Reported measurements

- Eu2VO4 (I4/mmm, Z = 2, diffraction): volume of the unit cell (experimental) 182.9 Å³
- Cs3Re2Cl10O (I4/mmm, 32 atoms per cell, diffraction): volume of the unit cell (experimental) 957 Å³
- Yb2CdS4 (Fd-3m, 56 atoms per cell, X-ray powder diffraction): volume of the unit cell (experimental) 1352 Å³
- LiVO2 (layered, R-3m, hexagonal axes, Z = 3): volume of the unit cell (experimental) 103.1 Å³
- DyFeO3 (orthorhombic perovskite, Pnma, Z = 4, powder, 300 K, Pbnm setting, x-ray diffraction): volume of the unit cell (experimental) 226.4 Å³
- YPd3S4 (NaPt3O4 type, Pm-3n, 16 atoms per cell, powder diffraction): volume of the unit cell (experimental) 292.1 Å³
- C (cubic (diamond), Fd-3m, 8 atoms per cell): volume of the unit cell (experimental) 45.42 Å³
- PrV2Al20 (CeCr2Al20 type, Fd-3m, 184 atoms per cell, 298 K, X-ray diffraction): volume of the unit cell (experimental) 3106 Å³
- NiAgO2 (R-3m, hexagonal axes, 12 atoms per cell, diffraction): volume of the unit cell (experimental) 137.4 Å³
- La2CuO4 (Cmce, 28 atoms per cell, diffraction): volume of the unit cell (experimental) 381.7 Å³
- AlNi (β, cP2, Pm-3m, Z = 1): volume of the unit cell (experimental) 24.14 Å³
- Sc2Mo3Si4 (Pnma, 36 atoms per cell, single crystal, 295 K, single-crystal X-ray diffraction): volume of the unit cell (experimental) 556 Å³